At the r2SCAN + SOC level, tetragonal KCe2CuS5 [I4/mcm] shows a magnitude of the valence-band spin splitting of 0.00 meV, a VB spin-splitting coefficient α of 0.00 eV Å, a spin-splitting energy ΔE (CB) of 0.00 meV and a CB spin-splitting coefficient α of 0.00 eV Å. At the DFT (r2SCAN) level, monoclinic LaPd2Sn2 [C2/m] shows a nearest-neighbour bond length d(Pd–Sn) of 2.65 Å and a nearest-neighbour bond length d(La–Pd) of 3.34 Å. At the evGW0@r2SCAN level, rhombohedral CsPbBr3 [R-3c] shows a calculated direct gap E_g,dir of 3.354 eV. At the HSEsol level, kesterite-type Cu2ZnSnS4 shows an a of 5.384 Å and a unit-cell parameter c of 10.763 Å. In the lab, Cu2ZnSnS4 (I-4) shows a = 5.43, c = 10.845 Å (kesterite, 300 K). At the r2SCAN+rVV10 level, Ag2InAsSe4 [P1] shows an incompressibility of 41 GPa. At the DFT-PBEsol level, tetragonal RhZn8Si7Sb16 [I-4] shows a magnetization M of 0.0 μ_B/atom. According to r2SCAN+rVV10, Y3GaS [Cmcm] (remark: metallic, and in good metals electrons carry most of the heat) has a B/G of 1.89, a speed of longitudinal sound waves of 5.02 km s⁻¹, a shear-wave speed c_s of 2.79 km s⁻¹, an average sound velocity of 3.11 km s⁻¹, a Debye temperature of 317 K and an amorphous limit of the lattice thermal conductivity of 0.69 W/(m·K). At the DFT (r2SCAN) level, Mg2Pd3Cu2 [C2/m] shows an optical dielectric constant (real part, 633 nm) of -7.0 and an imaginary part of the dielectric constant at a wavelength of 633 nm of 12. According to r2SCAN+rVV10, lanthanum oxynitride glass (N/(N+O) = 0.13) (remark: a learned potential made the glass) has a Cahill minimum lattice thermal conductivity at 300 K of 0.65 W/(m·K), a Cahill–Pohl κ_min(T → ∞) of 0.69 W/(m·K), a longitudinal acoustic velocity of 4.28 km s⁻¹ and a transverse speed of sound of 2.14 km s⁻¹. According to r2SCAN+U, monoclinic FeO [C2/c] (remark: without LO-TO splitting) has a highest-frequency Γ mode without LO–TO splitting of 522 cm^-1. As measured, FeO (rock salt, Fm-3m) has a highest zone-centre phonon of 320 cm⁻¹ (inelastic neutron scattering). According to r2SCAN+rVV10, trigonal Cs3TlMg2Br8 [P-3m1] has a ΔE(VB1–VB2) of 0.43 eV. At the DFT (r2SCAN) level, tetragonal Ta5Rh4Pd [P4/mmm] shows an optical dielectric constant (real part, 633 nm) of 2.5 and an imaginary part of the dielectric constant at a wavelength of 633 nm of 24. According to DFT (r2SCAN), tetragonal HfTi2Cu [P4/mmm] has a cell volume per atom of 17 Å³/atom. At the r2SCAN+rVV10 level, hafnium silicon oxynitride glass (Si/(Hf+Si) = 0.41, N/(N+O) = 0.33) (remark: a learned potential made the glass) shows a site-averaged Hf Born charge of 4.71 e, a site-averaged N Born charge of -2.69 e, a site-averaged O Born charge of -2.30 e and a site-averaged Si Born charge of 3.40 e. At the DFT (r2SCAN) level, orthorhombic Co5B16 [Pmma] shows a ΔE_f of -0.1 eV/atom. At the DFT (r2SCAN) level, orthorhombic Ba3MoTcO7 [Cmcm] shows a cell volume per atom of 15 Å³/atom. At the r2SCAN+rVV10 level, CrW3S8 [P-6m2] (at 600 K) shows a median v_g of heat-carrying phonons along the κ_max direction of 2.7 km s⁻¹ and a κ-weighted median phonon lifetime for transport along the most conductive direction of 31 ps. At the SCAN level, monoclinic LaVO4 [P2_1/c] (remark: without LO-TO splitting) shows a highest-frequency Γ mode without LO–TO splitting of 902 cm^-1. As measured, it has a highest zone-centre phonon of 882 cm⁻¹ (single crystal, polarized Raman). According to DFT (r2SCAN), tetragonal La2Zn7In [P-4m2] has an average Bader charge of La of 1.50 e, an average Bader charge of Zn of -0.39 e and an average Bader charge of In of -0.26 e. According to DFT (r2SCAN), orthorhombic NaCuPaSe3 [Cmcm] has a magnetization M of 0.0 μ_B/atom. According to optB86b-vdW, tetragonal BaFeSi4O10 [P4/ncc] has an incompressibility of 85 GPa. In experiments on it, the bulk modulus is 62 GPa (gillespite I (tetragonal), single crystal, isothermal, static compression). At the SOGGA level, BaCaCo2O8 [C2] (remark: doubtful: it includes the strain energy of another functional's geometry) shows a ΔE_f of -1.5 eV/atom. According to DFT (r2SCAN), WFeRuIr [Pmmm] has a L* value of 84, a CIE 1976 a* coordinate of 0.00, a CIELAB b* of 0.00 and a CIELAB chroma C* of 0.00. At the DFT (r2SCAN) level, tetragonal TiIrPt2 [P4/mmm] shows an electric field gradient V_zz at Ti of 0.94 ×10²¹ V/m², an EFG asymmetry parameter η at the Ti site of 0.00, a modulus of the titanium nuclear quadrupole coupling e²Qq/h of 5.63 MHz and a highest ν_NQR(Ti) of 1.21 MHz. At the DFT (r2SCAN) level, Fe3Co2Pt4 [C2/m] shows a Fermi-level density of states g(E_F) in the presence of SOC of 0.47 per eV per atom and a SOC-corrected cohesive energy of 5.09 eV/atom. According to DFT (r2SCAN), monoclinic CsV3O8 [P2_1/m] (600 K) has an upper cut-off frequency enclosing 50% of the integrated spectral thermal conductivity κ(ω) of 51 cm^-1 and an upper cut-off frequency enclosing 90% of the integrated spectral thermal conductivity κ(ω) of 558 cm^-1. According to DFT (r2SCAN), cubic Sc6In2CN [Fm-3m] has a cell volume per atom of 18 Å³/atom. According to DFT (r2SCAN), orthorhombic WNi4Ru [Cmmm] has a calculated band gap in the presence of spin-orbit coupling of 0.00 eV. At the r2SCAN+rVV10 level, triclinic C10H12Cl4MnN2 [P-1] shows a conduction-band effective mass of 16.00 m0. At the DFT (r2SCAN) level, orthorhombic LaGa2Al4 [Cmmm] shows a L* value of 88, a CIE 1976 a* coordinate of -2, a CIELAB b* of 3 and a CIELAB chroma C* of 4. At the DFT (r2SCAN) level, NaBiTi2O6 [Imm2] (remark: without LO-TO splitting) shows a highest-frequency Γ mode without LO–TO splitting of 813 cm^-1. At the DFT (r2SCAN) level, a configurationally random alloy of RhAl1−xMnx (x = 0.5) [Pm-3m] shows an average sphere-integrated spin moment magnitude per Rh atom of 0.09 μ_B and an average sphere-integrated spin moment magnitude per Mn atom of 3.91 μ_B.